Ni3CuZn2 (No. 123) by r2SCAN meta-GGA -> ħω_p (intraband, unscreened) 5.01 eV, lowest bare plasma energy over all polarisations 4.62 eV, lowest plasmon frequency 14.03 eV, negative of the ratio of the real to the imaginary part of the permittivity at 633 nm 0.57, total solar absorptance of an opaque surface 36 %, light transmittance τ_v of a 10 nm layer 32 %
EuAuIn2 (No. 63) by r2SCAN meta-GGA -> mean atomic volume 24.5 Å³ per atom [observed: volume 24.37 Å³/atom (diffraction)]
Zr3SiO8 (No. 121), point defect Al_Zr, 4d site at (0, 0.5, 0.25), at the chemical potential limit giving the lowest defect formation energy by r²SCAN with HSE06 band edges -> formation energy (E_F = E_g/2) 0.21 eV
Rb5AgO2S (No. 123) by r²SCAN+rVV10 -> bulk modulus K 26 GPa
Mn5Ir (No. 65) by r2SCAN meta-GGA -> net spin magnetisation including spin-orbit coupling 3.02 μB per formula unit
Fr2ZnTe2 (No. 15), point defect I_Te, site fraction 1/12 by r²SCAN+D3(BJ)-ATM (remark: doubtful) -> energy of substitution 0.55 eV
ZnP2I (No. 14) by r2SCAN meta-GGA -> mean atomic volume 25.9 Å³ per atom
Ca2NiRh (No. 71) by DFT (PBEsol) -> mean atomic volume 18.9 Å³ per atom
MoPd4Ag (No. 47) by PET-OMAD-S (machine-learned potential) -> mean atomic volume 14.9 Å³ per atom
CaSc2O4 (calcium scandate) (No. 227) by r2SCAN meta-GGA -> electronic dielectric constant 3.78, ionic permittivity 12.6, refractive index 1.94, birefringence 0.000, below-gap reflectance 0.103, electronic polarisability 10.7 Å³ per formula unit
Cs3Au2Br7 (No. 139) by r²SCAN+rVV10 -> N(E_F) 0.13 per eV per atom
GdSb2O4I (No. 123), 121Sb Mössbauer parameters by r2SCAN meta-GGA -> Sb Mössbauer shift δ (w.r.t. InSb) -6.72 mm/s, antimony nuclear quadrupole coupling e²Qq 6.75 mm/s, principal EFG component V_zz at the Sb site -15.4 ×10²¹ V/m², Sb quadrupolar asymmetry parameter η_Q 0.00